Computed values

| crystal | symmetry | case | method | remark | result | experimental value |
|---|---|---|---|---|---|---|
| CsCuO(100) surface | #63 | t_film = 5.9 Å | PBEsol | - | E_surf 0.19 J/m^2 | - |
| Ti3B4Sb | #187 | - | PBEsol | - | 300 K nanowire resistivity for a square cross section 8 nm on a side 26.7 uOhm cm | - |
| KCrCl3 | #9 | - | r²SCAN+U+rVV10 | - | calculated band gap 1.10 eV | - |
| NaCu3Mn4O12 | Im-3 | - | r2SCAN | - | volume per atom 9.1 Å³ per atom | - |
| BiCl3 | Pnma | - | r²SCAN+rVV10 | - | formation energy from the elements -1.22 eV/atom | BiCl3 (phase not stated): formation enthalpy = -379.1 kJ/mol, or -0.9823 eV/atom (298 K) |
| CaGeTe2 | #166 | - | r2SCAN | - | magnetization M 0.00 μB per atom | - |
| Tl2SiCl6 | Fm-3m | - | r²SCAN+rVV10 | - | magnetization M 0.00 μB per atom | - |
| hcp Li | P63/mmc | - | PBEsol | - | C13 4.56 GPa; C33 31.38 GPa; C44 4.13 GPa; Poisson's ratio (Voigt–Reuss–Hill average) 0.345; longitudinal sound velocity vl (polycrystalline) 5.901 km s⁻¹; speed of sound (shear waves, polycrystal) 2.872 km s⁻¹ | Li (Im-3m): longitudinal speed of sound = 5.48 km/s (polycrystal, 295 K, ultrasonic pulse-echo), transverse speed of sound = 2.29 km/s (polycrystal, 295 K, ultrasonic pulse-echo); Li (bcc, Im-3m): Poisson's ratio = 0.36 (298 K) |
| Li8TlPb | #166 | non-spin-polarized | r2SCAN | - | G 14 GPa; Young's modulus E 34 GPa | - |
| TiWN | #156 | - | WC | - | mean density of states in a window of roughly ±0.2 eV centred on EF 0.413 states/eV per atom; average Fermi velocity 5.356 10⁵ m/s | - |
| KLa2TaO6 | P21/c | - | optB88-vdW | doubtful | hole effective mass (harmonic mean over directions) 3.140 m0 | - |
| CuB4AsS3 | #6 | - | r2SCAN | - | volume per atom 14.8 Å³ per atom | - |
| GaP | #216 | cell parameters taken from GaAs | PBEsol | - | mean nearest-neighbor separation 2.451 Å; average nearest-neighbor distance at the 4-coordinate P site 2.451 Å | - |
| layered LiCoO2 | - | at a pressure of 3 GPa | PBEsol | - | volume per atom 7.8 Å³ per atom | LiCoO2 (R-3m) at ambient pressure: volume = 8.04 Å³/atom (298 K, diffraction) |
| CsMg2Au2 | #139 | - | PBE | - | calculated density 6.07 g/cm^3; energy above the convex hull of competing phases 165 meV atom⁻¹; E_coh per atom 2.28 eV/atom; Fermi-level density of states 0.39 per eV per atom | - |
| LaCuP2 | #129 | - | r²SCAN+rVV10 | - | calculated density 5.84 g/cm^3; energy above the convex hull of competing phases 38 meV atom⁻¹; E_coh per atom 4.87 eV/atom; Fermi-level density of states 0.25 per eV per atom | - |
| K2ThCl6 | #147 | - | HSE06 | - | calculated smallest direct gap 6.26 eV | - |
| LiRaPt2Al2 | #164 | - | r²SCAN+rVV10 | - | formation energy from the elements -0.83 eV/atom | - |
| rock-salt CaS | #225 | - | PBE | - | Voigt–Reuss–Hill shear modulus 39.26 GPa; Hill Young's modulus EH 95.81 GPa; C11 123.6 GPa; C12 23.78 GPa; C44 33.41 GPa | - |
| MgZnTe2 | P-4m2 | +0.5% biaxial strain in the (001) plane | PET-OMAD-S (machine-learned potential) | - | volume per atom 30.7 Å³ per atom | - |
| TiTaC | P3m1 | - | revPBE | - | formation energy from the elements -0.63 eV/atom | - |
| CsLi2F3 | #36 | - | r2SCAN | - | calculated density 3.94 g/cm^3; energy above the convex hull of competing phases 30 meV atom⁻¹; E_coh per atom 4.12 eV/atom | - |
| CsAsO2 | #19 | - | HSE06 | - | calculated smallest direct gap 4.72 eV | - |
| CdCrO4 | Cmcm | - | HSE06 | - | calculated smallest direct gap 3.50 eV | - |
| CdI2 | #160 | - | r²SCAN+rVV10 | - | magnetization M 0.00 μB per atom | - |
| TiSi2C3 | #119 | biaxially strained by -0.5% in the (001) plane | PBEsol | - | a-axis length 3.128 Å; cell length c 13.64 Å; calculated density 3.487 g/cm^3; mean nearest-neighbor separation 1.910 Å; minimum first-shell distance around C 1.886 Å; maximum distance from C to its first-shell neighbors 2.010 Å | - |
| Mg2Ni3Sn | P63/mmc | - | r2SCAN | - | formation energy from the elements -0.22 eV/atom | - |
| TiVB4 | #191 | - | r2SCAN | - | volume per atom 8.1 Å³ per atom | - |
| LiGaTiO4 | #74 | - | r²SCAN, of the electrons alone | - | index of refraction (n) 2.136; refractive index anisotropy (Δn) 0.205 | - |
| osbornite (TiN) | - | uniaxial [110] strain of -3.6%, laterally clamped | PBEsol | - | lowest Γ-point phonon frequency excluding acoustic modes (imaginary reported as negative) 536.3 cm-1; λep 0.628; mean free path of electrons at 300 K 5.043 nm | - |
| Sr3NiScO6 | R-3c | - | r2SCAN | - | calculated density 5.29 g/cm^3; energy above the convex hull of competing phases -17 meV atom⁻¹; E_coh per atom 5.65 eV/atom; Fermi-level density of states 0.45 per eV per atom | - |
| CoGaCrS4 | #156 | - | r²SCAN+rVV10 | - | magnetization M 0.00 μB per atom | - |